Within r²SCAN, tetragonal Al₂GeTe (I4̄2d, #122) is found to have a G-modulus of 33 GPa and a Young's modulus of 82 GPa.
monoclinic Ba₂Au₆ZnBi (C2/m, #12) was studied in r²SCAN, where its orbital-resolved DOS at EF for Ba 5d (eV⁻¹ per Ba atom) equals 0.43, its orbital-resolved DOS at EF for Au 5d (eV⁻¹ per Au atom) equals 0.056, its orbital-resolved DOS at EF for Zn 3d (eV⁻¹ per Zn atom) equals 0.008, its orbital-resolved DOS at EF for Bi 6s (eV⁻¹ per Bi atom) equals 0.024 and its orbital-resolved DOS at EF for Bi 6p (eV⁻¹ per Bi atom) equals 0.46.
trigonal LaSc₂S₃ (P3̄m1, #164) was studied in r²SCAN, where its G-modulus equals 51.1 GPa, its Young's modulus equals 130 GPa, its Poisson coefficient equals 0.27, its theoretical density equals 4.48 g/cm3, its incompressibility K equals 95.6 GPa and its AU equals 1.6.
I-42d CdSnAs2(100) on Fm-3m SrS(100) was studied in r2SCAN+rVV10, where its work of interfacial separation equals 0.266 J/m2, its shortest interatomic distance across the interface equals 3.18 Å and its interface dipole barrier equals 0.236 eV.
Within r²SCAN, tetragonal Ba₂Au₄Zn₃Al (P4̄m2, #115) is found to have a reflectance at a wavelength of 450 nm of 66 %, a reflectance at a wavelength of 550 nm of 61 %, a reflectance at a wavelength of 633 nm of 66 % and a reflectance at a wavelength of 650 nm of 67 %.
Within r²SCAN, orthorhombic Ba₃Au₉Sn₂ (Immm, #71) is found to have a colour parameter L* of 83, a redness (a*) of -1, a CIELAB b* (+ yellow, − blue) of 7 and a CIELAB chroma C* of 8.
monoclinic copper(II) niobate (C2/m, #12) was studied in r2SCAN+U, where its nearest-neighbour Nb–O distance equals 1.78 Å and its nearest-neighbour Cu–O distance equals 1.89 Å.
Within HSE, tetragonal Mg₃HgS₄ (I4̄2m, #121) is found to have a formation energy of -1.24 eV atom⁻¹.
Sc3Si (P63/mmc) was studied in r²SCAN, where its electronic DOS in a window of about ±0.2 eV centered on the Fermi energy equals 1.386 states/eV per atom.
tetragonal BaSr₂Au₂ (P4/mbm, #127) was studied in r²SCAN, where its mean imaginary dielectric constant ε₂ due to interband transitions at wavelengths of 800 to 2500 nm equals 35.
monoclinic Tl₂YNpCl₈ (P2/m, #10) was studied in r2SCAN+U, where its magnetisation μ0M equals 0.11 T.
Mn6O7F5 (P1) was studied in r2SCAN+U, where its Curie-Weiss temperature θCW equals 25 K.
Within r2SCAN+U, AgCo(SO4)2 (P-1) is found to have an antiferromagnetic-to-paramagnetic transition temperature of 12 K, a magnetic transition temperature (MFA) of 31 K, a Curie-Weiss temperature θCW of -19 K, a magnon bandwidth W of 4.7 meV and a maximum spin wave speed c_max of 2.2 km s⁻¹.
Within r2SCAN+U+rVV10, KCoO2 (Pbca) is found to have a calculated VBM–CBM gap of 1.53 eV.
Within r2SCAN+U, triclinic NiVF₆ (P1̄, #2) is found to have a mean Bader basin volume V_Bader of Ni of 8.6 Å^3, a mean Bader basin volume V_Bader of V of 6.5 Å^3 and a mean Bader basin volume V_Bader of F of 13.5 Å^3.
monoclinic MgIBr (P2₁/m, #11) was studied in r2SCAN with spin–orbit coupling, where its valence-band spin-splitting energy equals 0.00 meV, its coefficient α of the SOC-induced valence-band spin splitting equals 0.00 eV Å, its spin splitting of the conduction band equals 0.00 meV and its spin-splitting strength α in the conduction band equals 0.00 eV Å.
tetragonal Mg₂InBi (P4/mmm, #123) was studied in r2SCAN+rVV10, where its average net Bader charge per Mg atom equals 1.41 e, its average net Bader charge per In atom equals -1.15 e and its average net Bader charge per Bi atom equals -1.67 e.
tetragonal YSc₂Mg (P4/mmm, #123) was studied in r²SCAN, where its average net Bader charge per Sc atom equals 0.24 e and its average net Bader charge per Mg atom equals -0.82 e.
Within r²SCAN, cubic EuZn (Pm3̄m, #221) is found to have an atomic volume of 25.7 Å³/atom. In experiments on EuZn (Pm-3m), the volume is 27.61 Å³/atom (diffraction).
rhombohedral Tm₆ReO₁₂ (R3̄, #148) was studied in r²SCAN, where its rms vibrational amplitude of thulium along a single axis at T = 0 K equals 0.030 Å, its rms vibrational amplitude of rhenium along a single axis at T = 0 K equals 0.026 Å and its rms vibrational amplitude of oxygen along a single axis at T = 0 K equals 0.055 Å.
Within GGA-PBEsol, tetragonal ZrIr₂Pd (P4/mmm, #123) is found to have a formation energy of -0.71 eV atom⁻¹.
Within r²SCAN, rhombohedral AgHf₄N₃ (R3̄m, #166) is found to have a ρλ product along the least favorable axis of 50.9 ×10⁻¹⁶ Ω m².
rhombohedral germylpotassium (R3m, #160) was studied in DD-r2SCANH, where its calculated smallest valence-to-conduction band gap at the same k-point equals 3.158 eV.
Y7Te (Cmcm) was studied in r²SCAN (remark: metallic, and in good metals electrons carry most of the heat), where its B/G equals 1.60, its longitudinal speed of sound equals 4.15 km s⁻¹, its transverse wave speed cT equals 2.42 km s⁻¹, its vm equals 2.69 km s⁻¹, its characteristic Debye temperature Θ equals 252 K and its minimum lattice contribution to the thermal conductivity equals 0.50 W/m·K.